Experimental results

## NaCrO2 (α-NaFeO2 type, R-3m, hexagonal axes, 12 atoms per cell)
Measured results
volume of the conventional unit cell: 121.6 Å³

## SmPtSn (P-62m, 9 atoms per cell, Guinier X-ray powder diffraction)
Measured results
volume of the conventional unit cell: 198.6 Å³